Computed values

| Crystal | Space group | Case | lab value | Theory | Remark | Result |
|---|---|---|---|---|---|---|
| NpIr2Si2 | P4/nmm | - | - | DFT (r2SCAN) | - | density 13.32 g/cm³; formation energy with respect to competing phases -115 meV/atom; cohesive energy Ec 6.62 eV atom⁻¹; total density of states (TDOS) at EF 0.49 per eV per atom |
| rhombohedral B5AlN6 | R3, #146 | - | - | DFT-PBEsol | - | me* 0.45 m0 |
| orthorhombic Fr2PdBr2Cl2 | Pmm2, #25 | - | - | r2SCAN+rVV10 | - | magnetic moment per atom 0.00 μ_B/atom |
| orthorhombic Zr4Nb5WAl2 | Amm2, #38 | - | - | linear response in LDA | - | max. Stoner factor 0.70 |
| hexagonal tungsten carbide | - | - | - | DFT-PBEsol | - | mean density of states in a window of roughly ±0.2 eV centred on EF 0.146 states/eV per atom; Drude plasma energy ħω_p averaged over directions 3.314 eV; in-plane Drude plasma frequency 3.348 eV; free-carrier plasma energy in the c direction 3.245 eV; orientation-averaged ρλ product 24.79 10⁻¹⁶ Ω m²; ρλ perpendicular to the c-axis 23.54 10⁻¹⁶ Ω m² |
| orthorhombic Pb(NO3)F | Amm2, #38 | - | - | hybrid DFT (HSE06) | - | calculated minimum direct band gap 4.54 eV |
| AuClF | Ibam | - | - | r2SCAN+rVV10 | - | formation energy -0.68 eV atom⁻¹ |
| triclinic CsInGe2Te6 | P1, #1 | - | - | r2SCAN+rVV10 | - | calculated energy band gap 1.23 eV |
| tetragonal V2O5 (vanadium(V) oxide) | P4/nmm, #129 | - | V2O5 (Pmmn): smallest direct gap = 2.3 eV (powder, diffuse reflectance) | hybrid DFT (HSE06) | - | calculated minimum direct band gap 2.36 eV |
| CsHgBr2Cl | P4/mbm | - | - | r2SCAN+rVV10 | - | magnetic moment per atom 0.00 μ_B/atom |
| MoS2, doped with 10^19.4 cm⁻³ Nb, grown at 800 °C with anion share 0.7 | - | - | - | VASP (PBEsol) | an upper limit | log₁₀(compensating charge density/cm⁻³) 12 |
| GeSiC2 | P-6m2 | -2% uniaxial strain along [1-100] | - | PBE+D3(BJ) | - | bulk modulus B 95 GPa |
| tetragonal BaMn2SbP | I4mm, #107 | - | - | DFT (r2SCAN) | - | maximum on-site magnetic moment 3.87 μ_B; μ_0M_s 0.00 T; energy of the lowest non-ferromagnetic order relative to the ferromagnetic state -392 meV per magnetic atom |
| rhombohedral Ca3V2O8 (calcium orthovanadate) | R-3m, #166 | - | Ca3V2O8 (II, trigonal, R3c): density = 3.172 g/cm³ | r2SCAN+U | - | density 3.22 g/cm³; formation energy with respect to competing phases 37 meV/atom |
| trigonal CsFeCu3As2 | P-3m1, #164 | - | - | r2SCAN+rVV10 | - | calculated energy band gap 0.00 eV |
| Ti2MnH6 | Fm-3m | - | - | DFT (r2SCAN) | - | V/N 6.7 Å³/atom |
| hexagonal Ca5ZnSn3 | P63/mcm, #193 | - | - | DFT (r2SCAN) | - | density 3.98 g/cm³; formation energy with respect to competing phases 90 meV/atom; cohesive energy Ec 3.02 eV atom⁻¹; total density of states (TDOS) at EF 0.73 per eV per atom |
| tetragonal Rb2HgO2 | I4/mmm, #139 | - | - | a calculation of effective masses (r2SCAN on HSE06's structure, without spin-orbit coupling) | - | r²SCAN mean hole effective mass mh* 3.87 m0; electron density-of-states effective mass 3.13 m0; electron effective mass in the lightest direction 1.01 m0; heaviest principal electron mass 1.27 m0; energy of the next band above the CBM at the same k-point, relative to the CBM 2.73 eV; valence-band DOS effective mass 7.11 m0 |
| orthorhombic Sr2MnMoO5 | Ima2, #46 | - | - | r2SCAN+U | - | maximum on-site magnetic moment 3.94 μ_B; μ_0M_s 0.00 T; energy of the lowest non-ferromagnetic order relative to the ferromagnetic state -80 meV per magnetic atom |
| tetragonal LaMnGe | P4/nmm, #129 | - | - | DFT-PBE | - | formation energy -0.49 eV atom⁻¹ |
| orthorhombic CrAsTe | Pmn21, #31 | - | - | r2SCAN+rVV10 | - | formation energy -0.33 eV atom⁻¹ |
| monoclinic ordered Ge0.125Si0.875 | Pm, #6 | - | - | PET-MAD-S 1.6 (machine-learned potential) | without LO-TO splitting | highest optical phonon frequency at Γ 501 cm⁻¹ |
| WC-type molybdenum monocarbide | - | under 20 GPa | - | DFT-PBE | - | V/N 9.9 Å³/atom |
| 2H-tungsten disulfide | - | atomically thin sheet, thickness 1 layer | - | DFT (LDA) | - | cleavage energy Ecl 0.34 J/m² |
| YIrAl | Pnma | - | - | DFT (r2SCAN) | - | Fermi speed 3.95 10⁵ m/s |
| Lu2BeC2 | I4/mmm | - | - | DFT (r2SCAN) | - | density 9.00 g/cm³; formation energy with respect to competing phases -22 meV/atom; cohesive energy Ec 6.00 eV atom⁻¹; total density of states (TDOS) at EF 0.18 per eV per atom |
| trigonal Sc2PH2 | P-3m1, #164 | - | - | DFT (r2SCAN) | - | magnetic moment per atom 0.00 μ_B/atom |
| α-zinc chloride | - | - | formation enthalpy = -415.3 kJ/mol (α, 298 K) | r2SCAN+D4 | - | formation energy -1.42 eV atom⁻¹ |
| monoclinic ordered W0.5Mo0.5STe | Cm, #8 | atomically thin sheet, 2L | - | vdW-DF-C09 | - | cleavage energy Ecl 0.70 J/m² |
| orthorhombic CsSnVF6 | Imma, #74 | - | - | r2SCAN+U | - | V/N 17.8 Å³/atom |
| orthorhombic CsPtAlO4 | Pmmn, #59 | - | - | r2SCAN+rVV10 | - | formation energy -1.94 eV atom⁻¹ |
| triclinic CsGaSn2Te6 | P1, #1 | - | - | r2SCAN+rVV10 | - | formation energy -0.47 eV atom⁻¹ |